Calculations on intermetallic Rb4Pb3Sn (P-43n, cubic) with r²SCAN+rVV10 yield a volume of 44.1 Å³ per atom. Calculations on B2 MgTl (Pm-3m) with DFT-PBEsol yield a volume of 23.7 Å³ per atom. In the lab, MgTl (Pm-3m) shows a volume of 23.88 Å³/atom (diffraction). With PET-OMAD-S (machine-learned potential), we obtain for galena (lead sulfide) (starting from the halite prototype) a volume of 25.7 Å³ per atom. Experiment gives PbS (Fm-3m) a volume of 26.15 Å³/atom (diffraction). With r²SCAN+rVV10, we obtain for RbCl5 (rubidium chloride) (P6_3/mmc, hexagonal) a volume of 30.2 Å³ per atom.